Computed values

rhombohedral MnSc2ZrS6 (space group R3, No. 146) by r²SCAN shifted to the HSE06 gap -> refractive index perpendicular to the c axis at 589 nm 3.14, RI at 589 nm (along c) 3.23
tetragonal lanthanum ditelluride (111) surface (space group P4/nmm, No. 129), outermost layer La, subsurface Te by r²SCAN+rVV10 -> outward displacement of the outermost La atoms relative to the slab centre -0.33 angstrom
tetragonal Y2ScAgN (space group P4/mmm, No. 123) by r²SCAN -> plasma frequency 2.60 eV, r.m.s. Fermi speed 3.36 ×10⁵ m/s, λ × ρ0 28.0 ×10⁻¹⁶ Ω m², plasma frequency along the direction where it is lowest 2.08 eV, maximum plasma frequency 3.40 eV, electrical resistivity times electron mean free path (ρ·λ) for transport along the best axis 18.3 ×10⁻¹⁶ Ω m²
rhombohedral Sr2TeBr2 (space group R-3m, No. 166), uniaxial strain ∥ [0001]: +2.25% by LDA -> lowest ω_opt(Γ) (< 0 if imaginary) 54.78 cm-1
rhombohedral ordered Sn0.5Ge0.5S0.25Se0.75 (space group R3m, No. 160), uniaxial strain ∥ [11-20]: -1.5% by r²SCAN -> mean atomic volume 25.4 A^3/atom
Ni0.254Ir0.746 (space group Fm-3m, No. 225), configurationally random alloy by r²SCAN -> average sphere-integrated spin moment magnitude per Ir atom 0.14 μB, average sphere-integrated spin moment magnitude per Ni atom 0.66 μB
tetragonal ordered Mg0.5Hg0.25Cd0.25S (001) surface (space group I-42m, No. 121), outermost layer half a layer of HgCd, subsurface 2 S, from the bulk band edges by r²SCAN -> E_vac − E_CBM 4.45 eV
Ba2CrN3 (space group P-1) by r²SCAN -> ΔE(VB1–VB2) 1.13 eV
trigonal Sr3Ga2TaO9 (space group P-3m1, No. 164) by HSE06 -> theoretical bandgap energy 0.00 eV
tetragonal Rb5AuI4 (space group I4/mmm, No. 139), (001)-plane biaxial strain: +1% by r²SCAN -> lowest ω_opt(Γ) (< 0 if imaginary) 13.78 cm-1, average high-frequency dielectric constant 2.766, mean long-wavelength refractive index 1.663, signed birefringence (nε − nω) -0.002
rhombohedral barium magnesium carbonate (space group R-3m, No. 166) by r²SCAN -> linear pressure coefficient of Eg 12.0 meV/GPa, theoretical V(dE_g/dV) -0.88 eV, theoretical volume deformation potential of the minimum direct band gap -1.46 eV, bulk modulus −V(∂P/∂V) 73.9 GPa; vs experimental value: BaMg(CO3)2 (R-3c): bulk modulus = 66.2 GPa (single crystal, single-crystal X-ray diffraction in a diamond-anvil cell)
monoclinic Sr2Sb2O2Se3 (space group C2/m, No. 12), N on the O site (N_O), at the chemical potential limit most favorable to the defect by r²SCAN with HSE06 band edges (remark: By its imaginary polar vibration the perfect crystal would distort at 0 K, and these numbers are for the undistorted form) -> E_form at the VBM (q = 0) 3.01 eV, E_form at the VBM (q = -1) 3.01 eV